- Co$_4$Ga$_2$Sc$_9$Si [P4/mmm]: r2SCAN, harmonic ratio of the lowest phonon gap's upper edge to its lower (1 if there is no gap) by r2SCAN 1, zero-point energy by r2SCAN 33.0 meV per atom, vibrational entropy at 298 K by r2SCAN 498 J/(mol K)
- Na3CrF6 [Ia-3]: harmonic phonons (r2SCAN, with PBEsol+U's Born charges) ratio of the lowest phonon gap's upper edge to its lower (1 if there is no gap) by r2SCAN 1.18, zero-point energy by r2SCAN 51.0 meV per atom, vibrational entropy at 298 K by r2SCAN 232 J/(mol K), harmonic heat capacity at 298 K by r2SCAN 212 J/(mol K)
- C$_3$ScW$_2$ [P6$_3$/mmc]: r2SCAN, harmonic ratio of the lowest phonon gap's upper edge to its lower (1 if there is no gap) by r2SCAN 1.23, zero-point energy by r2SCAN 76.9 meV per atom, vibrational entropy at 298 K by r2SCAN 97.2 J/(mol K)
- cubic FOY [F$\bar{4}$3m]: r2SCAN, harmonic ratio of the lowest phonon gap's upper edge to its lower (1 if there is no gap) by r2SCAN 1.08, zero-point energy by r2SCAN 56.6 meV per atom, vibrational entropy at 298 K by r2SCAN 60.9 J/(mol K)
- Ge$_3$Mo$_5$ [I4/mcm]: r2SCAN, harmonic ratio of the lowest phonon gap's upper edge to its lower (1 if there is no gap) by r2SCAN 1, zero-point energy by r2SCAN 34.3 meV per atom, vibrational entropy at 298 K by r2SCAN 242.4 J/(mol K)
- AlZr$_8$ [I4/mmm]: r2SCAN, harmonic ratio of the lowest phonon gap's upper edge to its lower (1 if there is no gap) by r2SCAN 1.21, zero-point energy by r2SCAN 25.7 meV per atom, vibrational entropy at 298 K by r2SCAN 335.7 J/(mol K)
- Ga2AlAsSe3 [P1], element: Se: r2SCAN, harmonic ratio of the lowest phonon gap's upper edge to its lower (1 if there is no gap) by r2SCAN 1.1, zero-point energy by r2SCAN 33.3 meV per atom, vibrational entropy at 298 K by r2SCAN 234.5 J/(mol K), mean frequency of Se's vibrations by r2SCAN 149 cm⁻¹, mean force constant of Se by r2SCAN 126 N/m
- rock-salt ILi: r2SCAN, harmonic ratio of the lowest phonon gap's upper edge to its lower (1 if there is no gap) by r2SCAN 1.37, zero-point energy by r2SCAN 21.9 meV per atom, vibrational entropy at 298 K by r2SCAN 87.2 J/(mol K) [measured: standard entropy = 86.8 J/(mol K) (298.15 K, evaluated compilation)]